Calculated properties

hcp Re (P63/mmc) by LDA => volume 14.3 Å³/atom; vs lab value: volume = 14.71 Å³/atom (diffraction)
TaAl (P4/mmm) by LDA => lowest optical phonon at the zone centre (negative if imaginary) 218.4 cm⁻¹
CaAl2Sb2O7 (R32) by r²SCAN => net magnetic moment 0.00 μB/atom
AgAlI4 (I-4) by r2SCAN+rVV10 => volume 38.4 Å³/atom
Sc2Sn7 (Pmmn) by r²SCAN => energy above competing phases 48 meV/atom, states at Fermi level 0.46 per eV per atom
Pb2AlNbO6 (P4/mmm) by GGA-PBEsol (remark: doubtful) => mean electron effective mass 0.41 m_e
Sr3Os2Tc2O12 (Cm) by r²SCAN => largest atomic moment 1.28 μB, magnetisation 0.00 T, size of the spin polarisation at Fermi level 0.0 %, lead of parallel spins over the best other order -262.2 meV per magnetic atom
TiNi2Sn (Fm-3m) by MS2 => density of states within about 0.2 eV of the Fermi level 0.595 states/eV per atom, mean Fermi velocity 3.563 10⁵ m/s